{"compound": "AuAgZn2", "space_group": "Fm-3m", "method": "DFT (PBEsol)", "volume [Å3/atom]": 15.2, "observed": "volume = 15.60 Å³/atom (diffraction)"}
{"compound": "La4Te3", "space_group": "I-43d, #220", "method": "DFT (r2SCAN)", "volume [Å3/atom]": 32.0}
{"compound": "Ni6MnW", "space_group": "P4/mmm, #123", "method": "DFT (r2SCAN)", "volume [Å3/atom]": 11.4}
{"compound": "Li3YBi2", "space_group": "P-3m1", "method": "r²SCAN+rVV10", "volume [Å3/atom]": 22.4}
{"compound": "InNb2O6", "space_group": "C2/m, #12", "system": "at 4 GPa", "method": "DFT (PBEsol)", "volume [Å3/atom]": 12.8}
{"compound": "AlIr3Mn2", "space_group": "Cmmm, #65", "method": "DFT (r2SCAN)", "volume [Å3/atom]": 13.8}
{"compound": "Pt2Ni5Si3", "space_group": "Cmc21, #36", "method": "DFT (r2SCAN)", "volume [Å3/atom]": 12.1}
{"compound": "PtNiLiO4", "space_group": "Imma, #74", "method": "r²SCAN+U", "volume [Å3/atom]": 10.6}
{"compound": "CrMoSi4", "space_group": "P4/mmm, #123", "method": "DFT (r2SCAN)", "volume [Å3/atom]": 12.5}
{"compound": "In7P2AsSb4", "space_group": "R3m, #160", "method": "DFT (r2SCAN)", "volume [Å3/atom]": 31.5}
{"compound": "Al3CuNi2", "space_group": "Cmmm, #65", "method": "hybrid DFT (HSE06)", "volume [Å3/atom]": 12.2}
{"compound": "Hf3NiPt2Zn3", "space_group": "P-62m", "method": "DFT (r2SCAN)", "volume [Å3/atom]": 16.4}
{"compound": "SnMnCs2O4", "space_group": "I-4, #82", "method": "r²SCAN+U", "volume [Å3/atom]": 20.4}
{"compound": "C10H12CdCl2CuN4O7", "space_group": "P-1, #2", "method": "r²SCAN+rVV10", "volume [Å3/atom]": 10.8}
{"compound": "ordered Mg0.5Zn0.5O", "space_group": "P3m1, #156", "method": "DFT (r2SCAN)", "volume [Å3/atom]": 11.8}
{"compound": "ScV2N", "space_group": "Cmmm", "method": "PET-MAD-S 1.6 (machine-learned potential)", "volume [Å3/atom]": 13.1}
{"compound": "Nb2Ta3VC6", "space_group": "P3m1, #156", "method": "DFT (PBEsol)", "volume [Å3/atom]": 10.6}
{"compound": "Zn2AgMgTe4", "space_group": "Ama2, #40", "method": "hybrid DFT (HSE06)", "volume [Å3/atom]": 30.8}
{"compound": "Mn5Li2O10", "space_group": "P-1, #2", "method": "r²SCAN+U", "volume [Å3/atom]": 10.3}
{"compound": "MgSc2Si2", "space_group": "P4/mbm, #127", "method": "SG4", "volume [Å3/atom]": 18.2}
{"compound": "AgRu2La4", "space_group": "P1, #1", "method": "DFT (r2SCAN)", "volume [Å3/atom]": 28.1}
{"compound": "AgRuS2O8", "space_group": "C2/m, #12", "method": "DFT (r2SCAN)", "volume [Å3/atom]": 12.7}
{"compound": "PtCoAgO4", "space_group": "Imma, #74", "method": "r²SCAN+U", "volume [Å3/atom]": 11.4}
{"compound": "IrCa2Sr", "space_group": "Cmcm, #63", "method": "DFT (r2SCAN)", "volume [Å3/atom]": 31.1}